cubic Laves phase LuAl2 by DFT-r2SCAN => V/N 19.0 Å^3/atom
MnFe2Co3 [P4/mmm], -1.2% biaxial strain in the (110) plane by DFT-r2SCAN => V/N 11.3 Å^3/atom
ScInS2 [P63/mmc, #194], (10-10)-plane biaxial strain: -0.5% by PET-OMAD-S (machine-learned potential) => V/N 21.3 Å^3/atom
Y2IrCu [P21/m, #11] by DFT-r2SCAN => V/N 21.5 Å^3/atom
NaMgAsO4 [I-4], at 10 GPa by DFT (LDA) => V/N 12.2 Å^3/atom
Ti3Pt3Ge2Pb [I-4m2, #119] by WC => V/N 18.4 Å^3/atom
CsNi4As7 [R-3, #148] by DFT-r2SCAN => V/N 26.0 Å^3/atom
CrVTe4 [P2/m, #10] by r2SCAN+rVV10 => V/N 25.5 Å^3/atom
TiCu4Al [Cmmm, #65] by DFT-r2SCAN => V/N 12.7 Å^3/atom
C15H15FN2OS [Cc] by r2SCAN+rVV10 => V/N 9.0 Å^3/atom
gamma-manganous sulfide [P63mc, #186] by DFT-r2SCAN => V/N 21.4 Å^3/atom; vs lab value: MnS (F-43m): volume = 21.95 Å³/atom (diffraction)
AgBiSF2 [Cmcm, #63] by DFT (LDA) => V/N 18.3 Å^3/atom
AlSF [P-1] by r2SCAN+D3(BJ) => V/N 16.7 Å^3/atom
SrCd2Hg6 [Immm, #71] by DFT-PBEsol => V/N 24.7 Å^3/atom
Ba10MgMn6O24F2 [P1, #1] by r2SCAN+U => V/N 17.4 Å^3/atom
η8-Cu5Sn4 by DFT-r2SCAN => V/N 17.5 Å^3/atom
Ti4PtCu [P4/mmm, #123] by r2SCAN+SOC => V/N 15.6 Å^3/atom
MoRu [P4/nmm, #129] by AM05 => V/N 14.6 Å^3/atom
V2Sn [I4/mmm, #139], 9 GPa by r2SCAN-L => V/N 15.0 Å^3/atom
PdIn2Br4Cl2 [I4/mmm] by DFT-r2SCAN => V/N 28.7 Å^3/atom
hexagonal zinc monoselenide, +0.5% [11-20] uniaxial strain by Stillinger-Weber (force field) => V/N 22.8 Å^3/atom; vs lab value: unstrained ZnSe (P63mc): volume = 22.39 Å³/atom (diffraction)
MgWAg2 [P2/m, #10] by DFT-r2SCAN => V/N 17.1 Å^3/atom
CaZrSe3 [Pnma] by r2SCAN+rVV10 => V/N 24.6 Å^3/atom
Ba2AgInTe4 [I-42m] by r2SCAN+rVV10 => V/N 32.9 Å^3/atom
BaAuZn2 [R-3m] by DFT (LDA) => V/N 23.4 Å^3/atom
Cu5Ga [Cmmm, #65], (001)-plane biaxial strain: +1% by DFT-HSE06 => V/N 12.5 Å^3/atom
ZrNbGe [P4/nmm, #129] by DFT-HSE06 => V/N 18.5 Å^3/atom
H3GaNF3 [Aem2, #39], (010)-plane biaxial strain: +2.25% by DFT-r2SCAN => V/N 9.2 Å^3/atom; vs lab value: unstrained H3GaNF3 (Aem2): volume = 9.14 Å³/atom (diffraction)
Ca4RhIn [C2/c, #15] by DFT-r2SCAN => V/N 29.7 Å^3/atom
Pt3SiGe4 [R3m, #160] by DFT-r2SCAN => V/N 19.5 Å^3/atom
CdSb [Pbca] by DFT-PBEsol => V/N 28.4 Å^3/atom; vs lab value: volume = 28.46 Å³/atom (diffraction)
SrGaN [P4/nmm, #129], -2% [100] uniaxial strain by rev-vdW-DF2 => V/N 18.5 Å^3/atom